Simulation summary

Task: estimate the band alignment (HSE06, as a correction to r2SCAN+rVV10) result for the Al2CuLiSe4(101) surface (space group No. 82) (against: water) (remark: from the mean of two faces 0.5 eV apart; about 0.4 eV less on a face of like energy).
Answer: margin for making oxygen at pH 7 by HSE06 0.95 eV

Q: What does r²SCAN give for Mg7Y2 (space group No. 63)?
A: The formation energy is -0.09 eV/atom.

Task: estimate the r²SCAN result for the Hf5Ge3/Si(001) metal-semiconductor junction.
Answer: interface energy 0.66 J/m²

Q: What does HSE give for CdLaKBr6 (space group No. 163)?
A: The computed band gap is 4.76 eV.

Q: What does r²SCAN give for PdFe3P8 (space group No. 10)?
A: The elastic constant (C11) is 382 GPa, the elastic constant (C12) is 138 GPa, the elastic constant (C13) is 78.4 GPa, the elastic constant (C22) is 222 GPa, the elastic constant (C23) is 52.1 GPa and the elastic constant (C33) is 441 GPa.

As measured, MgSb2O6 (P42/mnm) has a volume of 10.97 Å³/atom (diffraction).
Task: estimate the rSCAN result for MgSb2O6 (magnesium antimonate) (space group No. 162).
Answer: volume 11.5 Å³/atom

Q: What does r²SCAN give for CuV2Ti (space group No. 99)?
A: The absorption of a small sphere in water (400 to 700 nm) is 12 μm²/μm³ and the absorption of a small sphere in water (700 to 1350 nm) is 4.1 μm²/μm³.

Task: estimate the SCAN+rVV10 result for HgSrBa2O4 (space group No. 10).
Answer: mean electron effective mass 0.40 m_e

Q: What does r²SCAN give for a random alloy of CuIn0.625B0.375S2 (space group I-42d)?
A: The volume is 18.4 Å³/atom.

Task: estimate the r²SCAN result for Ca2Pt3CuAl4 (space group P-4m2).
Answer: bulk modulus 105 GPa

Q: What does r²SCAN give for LiSrPdP2 (space group I-4m2)?
A: The unscreened plasma energy of free electrons is 4.17 eV, the least unscreened plasma energy over polarisations is 4.09 eV, the lowest plasmon is 15.43 eV, the sunlight absorbed by an opaque piece is 59 %, the daylight through a 10 nm film is 42 % and the width of hyperbolic range is 0.02 eV.

Task: estimate the r²SCAN result for Ti2RhZn (space group P4/mmm).
Answer: field gradient Vzz (Ti) -0.94 ×10²¹ V/m², field gradient's asymmetry (Ti) 0.00, quadrupole coupling size (Ti) 5.61 MHz, highest NQR line (Ti) 1.20 MHz, field gradient Vzz (Rh) -5.75 ×10²¹ V/m² and field gradient's asymmetry (Rh) 0.00

Q: What does r²SCAN give for ZnAg2CuY4 (space group No. 166)?
A: The mean Bader basin volume (Y) is 17.2 Å³, the mean Bader basin volume (Cu) is 26.5 Å³, the mean Bader basin volume (Ag) is 30.1 Å³ and the mean Bader basin volume (Zn) is 26.9 Å³.

Q: What does HSE give for PdCu2Mg6 (space group No. 164)?
A: The density of states within about 0.2 eV of the Fermi level is 0.259 states/eV per atom.

Q: What does PET-MAD-S 1.6 (machine-learned potential) give for LaBaNaBr6 (space group No. 143)?
A: The lowest optical phonon at the zone centre (negative if imaginary) is 54.14 cm⁻¹.

Q: What does r²SCAN give for PtNi4 (space group No. 87)?
A: The highest phonon frequency is 273 cm-1, the mean phonon frequency is 185 cm-1, the Debye temperature of the mean phonon frequency is 355 K, the widest phonon gap is 0 cm-1, the zero point energy is 34.4 meV/atom and the isochoric specific heat at 298 K is 0.270 J/(g K).

Q: What does r2SCAN+rVV10 give for the HfS2/Mo0.25W0.75Se2 vdW heterojunction?
A: The binding energy is 15.7 meV/Å², the spacing is 3.45 Å and the interface dipole is 0.0691 eV.

Task: estimate the HSE result for the trigonal GST-147(0001) surface (Te termination above Sb, Te and Sb, from the bulk band edges).
Answer: surface electron affinity 4.17 eV

Task: estimate the GGA-PBEsol result for InSr5 (space group No. 155).
Answer: lowest optical phonon at the zone centre (negative if imaginary) 12.47 cm⁻¹

Q: What does r2SCAN+rVV10 give for the ZnAuFe(101) surface (space group No. 129) (11.3 Å film) (remark: doubtful: it includes the strain energy of another functional's geometry)?
A: The surface energy is 1.69 J/m2.

Task: estimate the r²SCAN result for SnAl4O7 (space group No. 31).
Answer: bulk modulus 53 GPa

Q: What does r²SCAN give for GaInPt6 (space group No. 123)?
A: The quadrupole coupling size (Ga) is 3.23 MHz and the highest NQR line (Ga) is 1.62 MHz.

Task: estimate the r2SCAN+rVV10 result for ZrAt2Br (space group No. 63).
Answer: colour CIELAB (L*) 52, colour CIELAB (a*) 0.00, colour CIELAB (b*) -13 and colour CIELAB (C*) 13

Q: What does HSE give for Be2Zn2CdS5 (space group No. 5)?
A: The computed band gap is 3.95 eV.

Task: estimate the r²SCAN result for ZnNi8Zr3 (space group No. 160).
Answer: colour CIELAB (L*) 81, colour CIELAB (a*) 1, colour CIELAB (b*) 3 and colour CIELAB (C*) 3

Task: estimate the r2SCAN+U result for the (311) surface of Ni2GeO4 (space group Fd-3m) (ending in half a plane of Ni over 4 O).
Answer: filled surface states above valence top 1.09 eV, empty surface states below conduction bottom 0.57 eV and tensile surface stress averaged over directions -0.1 N/m

Task: estimate the r²SCAN result for Al3Ca2Si3O13 (space group No. 11).
Answer: formation energy -3.13 eV/atom

Task: estimate the r²SCAN result for Ga8Fe4Y (space group No. 139).
Answer: nearest neighbours (Fe–Ga) 2.53 Å and nearest neighbours (Y–Ga) 2.97 Å

Q: What does HSE give for Ga5Co4Rh (space group No. 123)?
A: The net magnetic moment is 0.34 μB/atom.

Q: What does r2SCAN+U give for ErVO4 (space group I41/amd)?
A: The density is 6.03 g/cm³ and the energy above competing phases is -158 meV/atom.

Q: What does r2SCAN and r2SCAN+rVV10 give for Ga2SrTe4 (space group No. 97) (remark: signs depend on the cell's orientation)?
A: The ions' part of the Pockels coefficient (r41) is -0.50 pm/V.

Task: estimate the r2SCAN+rVV10 result for Ga2S3 (gallium(III) sulfide) (space group No. 12).
Answer: mean Bader basin volume (Ga) 12.4 Å³ and mean Bader basin volume (S) 28.8 Å³